DFT results

MgY2ZnCd3 in Cm
functional: PET-MAD-S 1.6 (machine-learned potential)
incompressibility: 58 GPa

NiSbF in Pmn21
functional: r²SCAN
incompressibility: 58 GPa

In<sub>2</sub>Ir<sub>3</sub>Zr<sub>2</sub> in R-3m, rhombohedral
functional: PET-OMat-S (machine-learned potential)
incompressibility: 140 GPa

Be<sub>4</sub>Co in I4/m, tetragonal
functional: r²SCAN
incompressibility: 156 GPa

CaTlP<sub>3</sub>O<sub>9</sub> in P-6c2, hexagonal
functional: r²SCAN
incompressibility: 51 GPa

cubic zirconium vanadate in Pa-3, cubic
functional: r²SCAN
incompressibility: 77 GPa
experiment: bulk modulus 17 GPa (high-pressure synchrotron X-ray powder diffraction)

ordered Mg<sub>0.5</sub>Zn<sub>0.5</sub>Te in Cm, monoclinic
functional: r2SCAN+rVV10
incompressibility: 44 GPa

Cu5(SeO3)4Cl2 in P21/c
functional: r²SCAN
incompressibility: 38 GPa

Al<sub>6</sub>Cd<sub>4</sub>O<sub>12</sub>Te in I-43m, cubic
functional: r²SCAN
incompressibility: 107 GPa

In<sub>5</sub>Pd<sub>4</sub>Ir in P4/mmm, tetragonal
functional: r²SCAN
incompressibility: 145 GPa

SnIr<sub>2</sub>Sc<sub>3</sub> in P4/mmm, tetragonal
functional: r²SCAN
incompressibility: 116 GPa

Bi<sub>2</sub>Zr in I4/mmm, tetragonal
functional: r2SCAN+rVV10
incompressibility: 80 GPa

Ni5Ir3 in Cmmm
functional: PBEsol
incompressibility: 290 GPa

ordered Mg<sub>2.5</sub>Zn<sub>0.5</sub>N<sub>2</sub> in Pmmn, orthorhombic
functional: r²SCAN
incompressibility: 123 GPa

Ag<sub>2</sub>SiSeTe<sub>2</sub> in Cmc2<sub>1</sub>, orthorhombic
functional: PBEsol
incompressibility: 51 GPa

Ti<sub>4</sub>C<sub>2</sub>SeS in P-6m2, hexagonal
functional: r²SCAN
incompressibility: 180 GPa

tetragonal BaSrTi<sub>2</sub>N<sub>4</sub> in P4mm, no. 99
functional: r²SCAN
incompressibility: 118 GPa

Cu<sub>2</sub>PtY<sub>3</sub>Mg<sub>3</sub> in P-62m, hexagonal
functional: SevenNet-l3i5 (machine-learned potential)
incompressibility: 67 GPa

PdNiV<sub>2</sub> in P4/mmm, tetragonal
functional: r²SCAN
incompressibility: 185 GPa

HfNi2Al5 in I4/mmm
functional: r2SCAN+rVV10
incompressibility: 137 GPa

Sn<sub>2</sub>ZnRh<sub>2</sub> in P4/mbm, tetragonal
functional: r²SCAN
incompressibility: 144 GPa

NiTi<sub>3</sub> in Pm-3n, cubic
functional: r²SCAN
incompressibility: 139 GPa

Cu<sub>4</sub>Sr<sub>3</sub>Ge<sub>4</sub> in Immm, orthorhombic
functional: r²SCAN
incompressibility: 68 GPa

Bi<sub>2</sub>CdCaCs<sub>2</sub> in P-4m2, tetragonal
functional: r2SCAN+rVV10
incompressibility: 20 GPa